Calculated properties

Within r²SCAN, D022 Pd3V (space group I4/mmm, #139) is found to have a volume of 15 Å3/atom. In the lab, it shows a volume of 14.34 Å³/atom (diffraction).

In2ClF (space group P21/m, #11) was studied in r²SCAN+rVV10 shifted to the HSE06 gap, where its calculated energy difference ΔE (absorption onset minus band gap) equals 0.98 eV, its direct-transition absorption onset at α = 10 × 10⁴ cm⁻¹ equals 2.14 eV, its α at 589 nm (direct transitions only) equals 9.3 per μm and its ideal solar cell efficiency for a 0.5 μm thick absorber with direct absorption only equals 4.6 %.

Hg2Zn2O2(SO4)2·H2O (space group Pbcm, #57) was studied in r²SCAN, where its Bader volume averaged over Hg sites equals 21.1 Å3, its Bader volume averaged over Zn sites equals 8.8 Å3, its Bader volume averaged over H sites equals 1.5 Å3, its Bader volume averaged over S sites equals 3.5 Å3 and its Bader volume averaged over O sites equals 14.0 Å3.

ZnRuLa3 (space group P-1, #2) was studied in r²SCAN (remark: metallic, and in good metals electrons carry most of the heat), where its bulk/shear modulus ratio equals 2.57, its longitudinal sound velocity equals 2.83 km/s, its transverse speed of sound equals 1.43 km/s, its mean acoustic wave velocity equals 1.60 km/s, its Debye temperature θD equals 157 K and its minimum phonon thermal conductivity equals 0.34 W/(m K).

Ga3Cu4Ca2 (space group Cmce, #64) was studied in r²SCAN, where its ε1 at 633 nm equals -16 and its ε2 at 633 nm equals 12.

Fluorine on the oxygen site in β-Mo2SmRbO8 (Wyckoff position 8d at (0.24, 0.41, 0.68), chemical potential limit that minimizes the defect formation energy) was studied in r²SCAN with HSE06 band edges, where its defect formation energy E^f for a mid-gap Fermi level equals 0.10 eV.

Within r²SCAN, Pd16Ni2B3 (001) (space group C2/m, #12) is found to have an electron work function of 4.9 eV.

Within r²SCAN+rVV10, NaLiGe2Br6 (space group C2/c) is found to have a minimum Ge–Br interatomic distance of 2.53 Å, a minimum Li–Br interatomic distance of 2.62 Å and a minimum Na–Br interatomic distance of 2.89 Å.

Ba4P2ClBr (space group P2/m, #10) was studied in r²SCAN+D3(BJ)-ATM, where its E_form equals -2.0 eV atom⁻¹.

strontium hafnate (SrHfO3) (space group Cmcm, #63) was studied in MACE-MPA-0 (machine-learned potential) (remark: without LO-TO splitting), where its maximum zone-center phonon frequency (no LO-TO splitting) equals 718 1/cm.

Ca2MnAlO5 (space group Ima2) was studied in r²SCAN+U, where its magnetic moment equals 0.4 μB per atom.

Within HSE06, Hf3Co (space group P4/mmm) is found to have a volume of 19 Å3/atom.

SrSi(BO3)2 (space group R-3) was studied in r²SCAN, where its hole effective mass in the ab plane equals 2.3 mₑ and its hole effective mass along [001] equals 6.9 mₑ.

Within r²SCAN, ZnCu4Ti2 (space group Immm, #71) is found to have a 3d-projected local density of states at the Fermi level per eV per titanium atom of 1.19, a 3d-projected local density of states at the Fermi level per eV per copper atom of 0.11 and a 3d-projected local density of states at the Fermi level per eV per zinc atom of 0.016.

Within r²SCAN+rVV10, Pm-3m RbCaF3(110) on Pnma YScO3(100) is found to have a work of separation of 1.29 J/m², a smallest cross-interface atomic separation of 2.06 Å and an interface dipole potential of -0.941 eV.

Arsenic on the selenium site in Ba2B4Se13 (space group P21/c, #14) (crystallographic site 4e, x/a = 0.04, y/b = 0.15, z/c = 0.84) was studied in r²SCAN with HSE06 band edges, where its number of unpaired electrons in the +1 charge state equals 0.00, its number of unpaired electrons in the 0 charge state equals 1 and its number of unpaired electrons in the -1 charge state equals 0.00.

SnIn2ZnP4 (space group I-42m, #121) (temperature: 600 K) was studied in r²SCAN, where its 50% quantile of the κL-weighted phonon frequency distribution for a 100 nm grain size equals 62 1/cm and its 90% quantile of the κL-weighted phonon frequency distribution for a 100 nm grain size equals 115 1/cm.

ordered NbTe1.5S0.5 (space group P3m1, #156) was studied in r²SCAN+rVV10, where its E_form equals -0.7 eV atom⁻¹.

Within r²SCAN+rVV10, ZrPbTl2S4 (space group C2/c, #15) is found to have a r.m.s. amplitude of vibration of zirconium parallel to the a axis at 298 K of 0.107 Å, a root mean square displacement (RMSD) of Zr along the crystallographic b axis at 298 K of 0.091 Å, a root-mean-square displacement of zirconium along the c axis at 298 K of 0.096 Å, a r.m.s. amplitude of vibration of sulfur parallel to the a axis at 298 K of 0.111 Å, a root mean square displacement (RMSD) of S along the crystallographic b axis at 298 K of 0.104 Å and a root-mean-square displacement of sulfur along the c axis at 298 K of 0.110 Å.

NbHf4N4 (space group I4/m, #87) was studied in HSEsol, where its calculated band gap equals 0.0 eV.

Within r²SCAN+rVV10, Bi2Al2Y5 (space group Cmce, #64) is found to have a total ms (with SOC) of 0.88 μB per formula unit.

Within r²SCAN, VNb3B7 (space group Cmcm, #63) (remark: metallic, and in good metals electrons carry most of the heat) is found to have a bulk/shear modulus ratio of 1.32, a longitudinal sound velocity of 9.32 km/s, a transverse speed of sound of 5.72 km/s, a mean acoustic wave velocity of 6.32 km/s, a Debye temperature θD of 893 K and a minimum phonon thermal conductivity of 2.6 W/(m K).

Within r²SCAN, Zn4Y3Si4 (space group Immm, #71) is found to have a CIELAB lightness of 76, an a* coordinate in CIELAB color space of 2, a b* value of 2 and a C*ab of 3.

Within r²SCAN + spin-orbit coupling, conduction electrons in BiCaO3 (space group R3, #146) (remark: The undoped crystal's own electrons and holes change the coefficient by 10 μV/K or more up to 10¹⁸ per cm³ at 900 K, and the second set's often at heavier doping and lower temperature too. Those values hang on the gap, and on giving electrons and holes the same relaxation time. r2SCAN usually makes a gap too narrow. HSE06 gives these bands a gap of 1.66 eV) is found to have a Seebeck coefficient α for a doping density of 1e+18/cm³ at 900 K of -577 μV K⁻¹, a Seebeck coefficient α for a doping density of 1e+19/cm³ at 900 K of -493 μV K⁻¹, a Seebeck coefficient α for a doping density of 1e+20/cm³ at 900 K of -300 μV K⁻¹ and a Seebeck coefficient α for a doping density of 1e+21/cm³ at 900 K of -126 μV K⁻¹.